Task: estimate the DFT (r2SCAN) result for Sc2Si [P4/nmm, No. 129].
Answer: volume 20.3 Å³ per atom

Q: What does rVV10 give for 2Ha-TaSe2 (+1.6% strain applied along the [1-100] axis)?
A: The volume is 23.3 Å³ per atom.
As measured, unstrained TaSe2 (P63/mmc) has a volume of 21.58 Å³/atom (diffraction).